DFT results

[DFT (r2SCAN)] V5WRh2 [Amm2]: net magnetic moment = 0.11 μB per atom
[r2SCAN+U] Sc2CrF8 [C2/m]: energy above hull = 37 meV/atom, density = 3.49 g/cm³
[r2SCAN+rVV10] BiSbS3 [Pnma]: percent change of axes for 1 percent of volume (a) = 0.16, percent change of axes for 1 percent of volume (b) = 0.11, percent change of axes for 1 percent of volume (c) = 0.73
[DFT (r2SCAN)] ZnBeScAlO5 [Pc], (001) facet: surface energy = 1.15 J/m²
[r2SCAN+rVV10] Bi2InTe4 [R-3m]: colour CIELAB (L*) = 79, colour CIELAB (a*) = -1, colour CIELAB (b*) = -9, colour CIELAB (C*) = 9
[DFT (r2SCAN)] LaYMo2N6 [Pm], ε_[001] = +2.4%, uniaxial: lowest optical phonon at the zone centre (negative if imaginary) = 57.25 cm⁻¹, mean electronic relative permittivity = 7.265, long-wavelength refractive index (mean over directions) = 2.695
[r2SCAN+U+rVV10] Cs2NaMoCl6 double perovskite [Fm-3m]: energy above hull = 0.0 meV/atom, density = 3.56 g/cm³
[DFT (r2SCAN)] CoZn2Si [P6_3/mmc]: permittivity at 633 nm (ε1) = 8.2, permittivity at 633 nm (ε2) = 13
[r2SCAN with the gap of HSE06, with independent particles] Cs3Y2ScSe3S3 [Cm]: film's extinction coefficient k at 193 nm = 1.21, film's refractive index n at 193 nm = 2.37
[DFT (r2SCAN)] MgHgS2 [R-3m]: calculated least direct gap slope with log volume = 1.13 eV, hydrostatic bulk modulus = 42.1 GPa
[DFT (r2SCAN)] Nb4NiGa [P4/mcc]: states at the Fermi level per eV per atom of its element (Nb 4d) = 0.90, states at the Fermi level per eV per atom of its element (Ni 3d) = 0.45, states at the Fermi level per eV per atom of its element (Ga 4s) = 0.014, states at the Fermi level per eV per atom of its element (Ga 4p) = 0.11
[DFT (PBEsol)] PtNiCuAl3 [P3m1]: lowest optical phonon at the zone centre (negative if imaginary) = 91.78 cm⁻¹, resistivity from phonons at 300 K (in the basal plane) = 8.805 μΩ cm, resistivity from phonons at 300 K (along c) = 13.25 μΩ cm, electron-phonon coupling constant λ = 0.319, electrons' mean free path at 300 K = 15.60 nm
[B3LYP] LiTlS2 [P-4m2]: calculated band gap = 2.13 eV
[DFT (r2SCAN)] Ag2SiP2 [I-42d]: calculated band gap = 0.36 eV
[DFT (r2SCAN)] Mg5Cu [C2/m]: plasma frequency = 6.97 eV, rms Fermi velocity = 10.6 ×10⁵ m/s, resistivity times mean free path = 11.2 ×10⁻¹⁶ Ω m², lowest plasma frequency = 6.69 eV, highest plasma frequency = 7.34 eV, resistivity times mean free path along best axis = 10.2 ×10⁻¹⁶ Ω m²
[DFT (r2SCAN)] Rb2Gd4Cu4S9 [C2/m], at a temperature of 300 K: frequency below which heat is carried (50%) = 34 cm-1, frequency below which heat is carried (90%) = 98 cm-1
[hybrid DFT (HSE06)] Na2AuO2 [I4/mmm]: calculated band gap = 0.00 eV
[DFT (r2SCAN)] La4O4BrCl3 [P4mm]: distance to the next valence band = 0.00 eV
[DFT (r2SCAN)] V3W2Mo [Cmmm]: volume = 14.5 Å³ per atom
[r2SCAN+rVV10] SrAuBi3 [Pmn2_1]: electrons per atom (filled shells, Au 5d) = 9.7, band centre from the Fermi level (filled shells, Au 5d) = -4.73 eV, electrons per atom (filled shells, Bi 6s) = 1.9, band centre from the Fermi level (filled shells, Bi 6s) = -11.00 eV, electrons per atom (filled shells, Bi 6p) = 3.5, band centre from the Fermi level (filled shells, Bi 6p) = -2.79 eV
[vdW-DF-cx] Ge [P43212]: volume = 21.4 Å³ per atom [experiment: volume 20.45 Å³/atom (diffraction)]
[r2SCAN with HSE06 band edges] BaCuScS3 [Cmcm], sulfur vacancy, site (0, 0.37, 0.55), multiplicity 8, Wyckoff letter f (remark: further charges may be stable): emission width at 300 K (hole capture at charge +1) = 0.43 eV
[r2SCAN+rVV10] C10H13NOS [P-1]: electrons per atom (filled shells, N 2p) = 3.6, band centre from the valence band top (filled shells, N 2p) = -6.33 eV, electrons per atom (filled shells, S 3p) = 4.4, band centre from the valence band top (filled shells, S 3p) = -1.41 eV
[DFT (r2SCAN)] AcB3O6 [C2/c]: formation energy = -2.99 eV per atom
[HISS] Y2AlN3 [Immm], (010) in-plane biaxial strain of +1.6%: calculated band gap = 2.16 eV
[DFT (r2SCAN)] SrLa3Ir8 [R3m]: states at Fermi level with spin-orbit coupling = 0.68 per eV per atom
[DFT (r2SCAN)] Ca6Rh2Sn [Immm]: calculated band gap with spin-orbit coupling = 0.00 eV
[BEEF-vdW] Pt2NiAl3 [P-4m2], palladium replacing platinum, 1 out of 8 (remark: doubtful: it includes the strain energy of another functional's geometry): substitution energy = 0.79 eV
[PBEsol+DMFT] Mn2FePtNi2 [P4mm]: largest lasting moment of a d shell in the paramagnet = 3.606 μB, largest instantaneous moment of a d shell = 3.754 μB
[r2SCAN+rVV10] AgAuCl6 [C2/m]: field gradient Vzz (Ag) = 17.7 ×10²¹ V/m²
[DFT (r2SCAN)] RbKCdH4 [Cmcm]: electrons per atom (filled shells, Rb 4p) = 6.0, band centre from the valence band top (filled shells, Rb 4p) = -10.42 eV, electrons per atom (filled shells, K 3p) = 6.0, band centre from the valence band top (filled shells, K 3p) = -13.14 eV, electrons per atom (filled shells, Cd 4d) = 10, band centre from the valence band top (filled shells, Cd 4d) = -6.97 eV
[r2SCAN+rVV10] TiTeO3F2 [P2_1/m]: energy above hull = 0.0 meV/atom, cohesive energy = 5.08 eV/atom, density = 4.53 g/cm³, formation energy with spin-orbit coupling = -2.540 eV/atom